Calculated properties

Mo$_{3}$Al (Cmcm), in the Ta$_{3}$Al lattice; LDA (VWN) (remark: doubtful: a control may not isolate what it is meant to, or may not be quite as described); D(E) averaged from about 0.2 eV below to about 0.2 eV above E$_{F}$: 0.642 states/eV per atom
ZrGa$_{2}$ contact to Ge (001); r²SCAN; interfacial energy per unit area (γ$_{int}$): 0.64 J/m^2
Na$_{3}$PaSn$_{2}$Te$_{6}$ (C2/m); r²SCAN; r2SCAN band gap without spin-orbit coupling: 0.82 eV
YTa$_{2}$Ga$_{4}$ (I4/mmm); r²SCAN; 450 nm reflectance: 46 %; 550 nm reflectance: 47 %; 633 nm reflectance: 48 %; 650 nm reflectance: 48 %
CoCr$_{2}$SeS$_{3}$ (Imm2); r²SCAN; ∂E$_{g}$/∂p: -38.6 meV/GPa; theoretical change in band gap per unit volumetric strain: 3.39 eV; theoretical rate of change of the minimum vertical gap with the natural logarithm of volume: 2.23 eV; logarithmic volume derivative of the magnetic moment: 0.52; hydrostatic bulk modulus: 87.8 GPa
NaBiW$_{2}$O$_{8}$ (I$\bar{4}$); r2SCAN shifted to the HSE06 gap; ordinary refractive index at 589 nm: 2.24; refractive index along the c axis at 589 nm: 2.16
hexagonal ZrB$_{2}$ (0001) grown on γ′-Cu$_{3}$Al (021); r2SCAN+rVV10; work of separation per unit area: 3.82 J/m^2; shortest distance across the interface: 2.55 Å; contact potential difference: -0.07 eV
Ba$_{4}$YU$_{3}$O$_{12}$ (C2/m); r2SCAN+U shifted to the HSE06 gap; theoretical blueshift of the absorption onset from the bandgap: 0.04 eV; direct absorption edge (α = 10 μm⁻¹): 2.26 eV; α at 589 nm (direct transitions only): 0.00 per μm; ideal solar cell efficiency for a 0.5 μm thick absorber with direct absorption only: 18.9 %
ThNBr (P4/nmm), N-on-Br antisite, in the growth limit that most favours this defect; r2SCAN+rVV10 with HSE06 band edges (remark: further charges may be stable); formation energy E$_{f}$ of the defect with charge +1 for a Fermi level at the top of the valence band: 1.32 eV; formation energy E$_{f}$ of the defect with charge 0 for a Fermi level at the top of the valence band: 2.68 eV; formation energy E$_{f}$ of the defect with charge -1 for a Fermi level at the top of the valence band: 5.30 eV
YPd$_{3}$Au$_{2}$ (Cmmm); r²SCAN; V$_{zz}$ at the Y nucleus: -1.47 ×10²¹ V/m²; quadrupole asymmetry parameter for yttrium: 0.02
InSn4Te5 (Immm); r2SCAN+rVV10; N(E$_{F}$): 0.25 per eV per atom
CaCoGe$_{2}$ (Cmcm); r²SCAN; worst-axis ρ$_{0λ}$: 22.8 ×10⁻¹⁶ Ω m²
body-centered tetragonal In (001) grown on tetragonal Zr$_{3}$GeO$_{8}$ (001); r2SCAN+rVV10 (remark: this method failed a lab check: work of separation); work of separation per unit area: 0.463 J/m^2
Al2CS (P-4m2), F on S's site, in the growth that favours it most; r2SCAN with HSE06 band edges; ΔH$_{f}$ (E$_{F}$ = E$_{VBM}$ + E$_{g}$/2): 0.42 eV
InGa$_{2}$P$_{3}$ (P3m1), biaxial ε$_{∥}$ = -1.6%, (0001) plane; PBEsol; average volume per atom: 21.3 Å3/atom
beta-B$_{6}$O; r²SCAN; rms atomic displacement of boron per Cartesian direction at 0 K: 0.048 Å; rms atomic displacement of oxygen per Cartesian direction at 0 K: 0.046 Å
La$_{2}$TiVO$_{6}$ (P2$_{1}$/c); r2SCAN+U; F$_{vib}$(50 K): 59 meV per atom; F$_{vib}$(100 K): 57 meV per atom; F$_{vib}$(200 K): 47 meV per atom; F$_{vib}$(298 K): 29 meV per atom; F$_{vib}$(600 K): -63 meV per atom; F$_{vib}$(1000 K): -242 meV per atom
SrInPuCl$_{6}$ (P$\bar{3}$1c); r2SCAN+rVV10 shifted to the HSE06 gap; ordinary refractive index at 589 nm: 1.76; refractive index along the c axis at 589 nm: 1.72
chalcopyrite MgSiAs$_{2}$; r²SCAN; a: 5.917 Å; c lattice constant: 10.69 Å; mass per unit volume: 3.590 g/cc; mean nearest-neighbour (NN) spacing: 2.424 Å; shortest As nearest-neighbour distance: 2.359 Å; distance from arsenic to the furthest atom in its first coordination sphere: 2.617 Å; vs experiment: a = 5.908, c = 10.6 Å
LiZn(CO$_{3}$)(OH) (Pmn2$_{1}$), interstitial Li, in the growth limit that most favours this defect; r2SCAN with HSE06 band edges (remark: further charges may be stable); ΔH$_{f}$ (E$_{F}$ = E$_{VBM}$ + E$_{g}$/2): 1.46 eV
Fe$_{2}$GaB$_{2}$ (Cmmm); HSE06; lowest zone-center optical phonon frequency (negative if imaginary): 141.5 1/cm
Hg$_{2}$ZnSTe$_{2}$ (I$\bar{4}$m2), substitutional Cl on the S site, 1 out of 5; PBEsol; theoretical highest occupied to lowest unoccupied eigenvalue gap: 0.000 eV
CsTa(PO4)2 (C2/m); HSE06; theoretical E$_{g}$^dir: 5.27 eV
Eu$_{3}$Pd$_{4}$As$_{4}$ (Pmmm); r²SCAN; shear modulus: 40.4 GPa; E-modulus: 105 GPa; Poisson coefficient: 0.30; mass per unit volume: 8.58 g/cc; hydrostatic bulk modulus: 87.4 GPa; universal anisotropic index: 0.15
Hf2ZrTaW4Si4 (Amm2); PET-MAD-S 1.6 (machine-learned potential); heat of formation: -0.43 eV atom⁻¹
MgMn$_{4}$S$_{8}$ (F$\bar{4}$3m); HSE06; theoretical band gap E$_{g}$: 0.00 eV
LaAlO$_{3}$ (P$\bar{1}$); r²SCAN; B/G ratio: 2.37; longitudinal sound velocity: 5.79 km s⁻¹; transverse sound velocity: 3.01 km s⁻¹; mean sound velocity v$_{m}$: 3.37 km s⁻¹; θ$_{D}$: 417 K; theoretical minimum κ$_{L}$: 1.1 W/mK
InAlAsSb (Pmm2); B3LYP; lowest zone-center optical phonon frequency (negative if imaginary): 42.22 1/cm
Ba$_{2}$AgAu$_{2}$ (C2/m); r²SCAN; bare conduction-electron plasma energy E$_{p}$: 2.82 eV; smallest principal value of unscreened ħω_p: 2.40 eV; first (lowest) plasmon energy: 7.34 eV; plasmonic quality factor −ε$_{1}$/ε$_{2}$ at 633 nm: 0.45; percentage of solar radiation absorbed by an opaque slab: 46 %; daylight transmission at 10 nm thickness: 44 %
RbKTe (Pnma); HSE06; theoretical band gap E$_{g}$: 2.78 eV
Y$_{5}$AgTe$_{4}$ (101) (I4/m), half a layer of Y termination above Te and Y; r2SCAN+rVV10; mean in-plane tensile surface stress: 0.4 N/m
Rb$_{5}$YO$_{4}$ (Pmmn); r2SCAN+rVV10 shifted to the HSE06 gap; index of refraction along a at a wavelength of 589 nm: 1.74; real part of the refractive index for E ∥ b at 589 nm: 1.74; refractive index along the c axis at 589 nm: 1.72